1. Fe<sub>3</sub>Si (#223): PBE crystallographic density D<sub>x</sub> 7.102 g/cm^3, mean nearest-neighbour distance 2.319 Å, lattice constant a 4.506 Å, avg. NN distance at the Fe site (14 neighbors) 2.618 Å [experimental value: Fe3Si (Fm-3m): density = 7.191 g/cm³ (single crystal, 293 K)]
2. ZrFeP (#62): PBE modulus of rigidity 120.9 GPa, E 302 GPa
3. NiP3 (Im-3): r2SCAN, quasi-harmonic to first order average linear CTE at 300 K (r2SCAN) 8.2 ×10⁻⁶ K⁻¹, mean linear CTE (300–1000 K, r2SCAN) 9.5 ×10⁻⁶ K⁻¹, mode-averaged Grüneisen parameter at 300 K calculated with the r²SCAN functional 1.26, r2SCAN thermal pressure coefficient at 300 K 3.02 MPa/K
4. B2 LuAu (#221), compare: structure: PBEsol volume calculated with the PBEsol functional 21.03 Å³ per atom, energy of formation ΔE<sub>f</sub> (GGA-PBEsol) -0.865 eV per atom [experimental value: volume = 21.35 Å³/atom (diffraction)]
5. Si<sub>2</sub>N<sub>2</sub>O, film with its surfaces parallel to the (110) planes, t ≈ 14 Å, outermost N atoms replaced with As: revPBE+D3 ionization potential 5.40 eV
6. Li<sub>2</sub>Pd<sub>3</sub> (#166): r2SCAN volume per atom 14.0 Å³ per atom
7. Rb<sub>2</sub>CaH<sub>4</sub> (#139), compare: mixture: LDA DFT-LDA atomic volume 19.38 Å³ per atom, LDA-calculated formation enthalpy ΔH<sub>f</sub> at 0 K -0.448 eV per atom [experimental value: volume = 21.43 Å³/atom (diffraction)]
8. Na<sub>3</sub>Dy<sub>2</sub>(BO<sub>3</sub>)<sub>3</sub> (#5): HSE06 (remark: 4f levels left out) computed minimum direct band gap 5.85 eV